{"compound": "amorphous Sb0.36Te0.28Ge0.19S0.17", "method": "r²SCAN+rVV10", "remark": "a learned potential made the glass; its conductivities tend to be high", "Cahill-Watson-Pohl minimum thermal conductivity at T = 300 K [W/(m·K)]": 0.29, "Cahill–Pohl κ_min(T → ∞) [W/(m·K)]": 0.30, "longitudinal wave velocity [km/s]": 2.52, "shear wave speed [km/s]": 1.39}
{"compound": "Al2S2Se2Sr", "space_group": "Cccm", "method": "GW (G0W0@r²SCAN)", "computed minimum direct band gap [eV]": 5.18, "QP weight at the VBM": 0.79, "renormalisation factor Z at the conduction-band minimum": 0.83, "computed Eg^SOC [eV]": 5.12, "computed lowest direct energy gap with spin–orbit effects [eV]": 5.14}
{"compound": "SmAsO4", "space_group": "I41/amd", "method": "DFT-r2SCAN", "remark": "4f levels left out", "convex hull distance ΔE_hull [meV/atom]": 0.0, "density [g cm⁻³]": 5.79}
{"compound": "AlAu2CuZn", "space_group": "P21/m", "method": "DFT-r2SCAN", "(ρλ)_max (worst transport axis) [×10⁻¹⁶ Ω m²]": 20.7}
{"compound": "Co3Hf2Mn", "space_group": "R-3m", "method": "DFT (LDA)", "elastic constant C13 [GPa]": 160.0, "elastic constant C33 [GPa]": 393.9, "elastic constant C44 [GPa]": 79.39, "maximum local spin moment [Bohr magnetons]": 1.442, "MAE (positive for easy axis) [meV/atom]": -0.200, "uniaxial magnetocrystalline anisotropy constant Ku (positive for easy axis) [MJ/m³]": -2.516}
{"compound": "BaCuSeF", "space_group": "P4/nmm", "system": "interstitial H, in the growth that favours it most", "method": "r²SCAN with HSE06 band edges", "defect formation energy at the valence band maximum (q = +1) [eV]": 1.19, "defect formation energy at the valence band maximum (q = 0) [eV]": 2.16, "defect formation energy at the valence band maximum (q = -1) [eV]": 3.50}
{"compound": "Ag2Ge4NbZr", "space_group": "P4mm", "method": "DFT-r2SCAN", "Ag–Ag nearest-neighbor distance [Å]": 2.68, "Ge–Ge nearest-neighbor distance [Å]": 2.68, "dNN(Ag–Ge) [Å]": 2.74, "dNN(Nb–Ge) [Å]": 2.78, "dNN(Zr–Ge) [Å]": 2.79}
{"compound": "Cd2CsKP2", "space_group": "C2/m", "method": "PET-MAD-S 1.6 (machine-learned potential)", "volume [Å^3/atom]": 30}
{"compound": "Heusler AlCo2Ta", "system": "+2% biaxial strain parallel to (110)", "observed": "unstrained AlCo2Ta (Fm-3m): ordered moment = 0.75 μB (for Co)", "method": "OFR2", "average DOS within approximately ±0.2 eV of the Fermi level [states/eV per atom]": 0.234, "Fermi velocity averaged over the Fermi surface [10⁵ m/s]": 4.310, "degree of spin polarisation around EF [%]": 99.96, "maximum local spin moment [Bohr magnetons]": 1.060, "strain-induced change in total energy [meV/atom]": 12.26, "average in-plane stress (σxx + σyy)/2 (tensile > 0) [GPa]": 7.904}
{"compound": "Ba2HgSb2", "space_group": "Ibam", "method": "DFT-r2SCAN", "density [g cm⁻³]": 6.20, "energy relative to competing phases [meV/atom]": 28, "energy of cohesion [eV atom⁻¹]": 2.94}
{"compound": "MnS32Ti15", "space_group": "R-3m", "method": "r²SCAN, harmonic", "lowest Γ-point optical phonon frequency (r2SCAN, negative if imaginary) [cm-1]": -57, "max. phonon frequency at q = 0 (r2SCAN, without NAC) [cm-1]": 381, "lowest cell-doubling phonon frequency (r2SCAN, negative if imaginary) [cm-1]": 38, "frequency of the leading phonon instability in r²SCAN (negative, 0 if no mode is unstable) [cm-1]": -57, "max. phonon freq. (r2SCAN) [cm-1]": 388}
{"compound": "AsSbSnSr2", "space_group": "P-1", "system": "neutral strontium-on-antimony antisite defect, 30-atom simulation cell, with respect to the elemental phases", "method": "PET-OMAD-S (machine-learned potential)", "ΔEf [eV]": 0.6}
{"compound": "Y2ScAuN", "space_group": "P4/mmm", "method": "DFT-r2SCAN", "interband imaginary permittivity ε″ at 0.5 eV": 20, "interband imaginary permittivity ε″ at 0.75 eV": 21, "interband imaginary permittivity ε″ at 1 eV": 18, "interband imaginary permittivity ε″ at 1.25 eV": 16, "interband imaginary permittivity ε″ at 1.5 eV": 13, "interband imaginary permittivity ε″ at 2 eV": 13}
{"compound": "Ca3O12Te2Zn3", "space_group": "Ia-3d", "method": "DFT-r2SCAN", "root-mean-square displacement of Ca along one axis at 298 K [Å]": 0.080, "root-mean-square displacement of Zn along one axis at 298 K [Å]": 0.077, "root-mean-square displacement of Te along one axis at 298 K [Å]": 0.057, "root-mean-square displacement of O along one axis at 298 K [Å]": 0.080}
{"compound": "BrMoO4Sm", "space_group": "P-1", "method": "DFT-HSE06", "remark": "4f levels left out", "computed bandgap [eV]": 2.9}
{"compound": "Ba7Pd(BO3)6", "space_group": "R-3", "method": "DFT-r2SCAN", "average Bader volume per Ba atom [Å^3]": 24.0, "average Bader volume per Pd atom [Å^3]": 11.8, "average Bader volume per B atom [Å^3]": 1.7, "average Bader volume per O atom [Å^3]": 15.6}
{"compound": "Cr2O3(01-12) contacted by tetragonal MoO2(100)", "method": "r²SCAN+rVV10 with HSE06 band edges", "remark": "this method failed a lab check: a barrier's change between two metals on one substrate", "n-type Schottky barrier height [eV]": 1.72, "p-type Schottky barrier height [eV]": 2.82}
{"compound": "BaC2MgO6", "space_group": "R-3c", "system": "lanthanum-on-barium substitution", "method": "r²SCAN with HSE06 band edges", "remark": "further charges may be stable", "(3-/-) transition level above the valence band [eV]": 5.70}
{"compound": "Dy2O2S", "space_group": "P-3m1", "method": "DFT-r2SCAN", "electron effective mass [m_e]": 0.67}
{"compound": "Mg3Pt12Sn", "space_group": "P4/mmm", "method": "DFT-r2SCAN", "width of the hyperbolic frequency range [eV]": 0.00, "average interband ε₂ between 800 and 2500 nm": 41}
{"compound": "AlGeTc", "space_group": "I4mm", "method": "DFT-HSE06", "computed minimum direct band gap [eV]": 1.64}
{"compound": "La5N8Zr3", "space_group": "R-3m", "method": "DFT-r2SCAN", "interband imaginary permittivity ε″ at 0.5 eV": 16, "interband imaginary permittivity ε″ at 0.75 eV": 5.0, "interband imaginary permittivity ε″ at 1 eV": 2.8, "interband imaginary permittivity ε″ at 1.25 eV": 1.7, "interband imaginary permittivity ε″ at 1.5 eV": 1.3, "interband imaginary permittivity ε″ at 2 eV": 1.5}
{"compound": "INU", "space_group": "P4/nmm", "method": "r²SCAN+rVV10", "charge-current spin polarization Pj [%]": 100}
{"compound": "CuIn5Y", "space_group": "P4/mmm", "method": "DFT-r2SCAN", "shear modulus [GPa]": 22.2, "E-modulus [GPa]": 59.7, "Poisson's ratio": 0.34, "density [g cm⁻³]": 7.45, "bulk modulus [GPa]": 63.6, "universal anisotropy index (5G_V/GR + KV/KR − 6)": 0.51}